Experimental results

| compound | cell volume [Å³], experimental |
|---|---|
| LiPO3 (P21/c, Z = 12, diffraction) | 714.4 |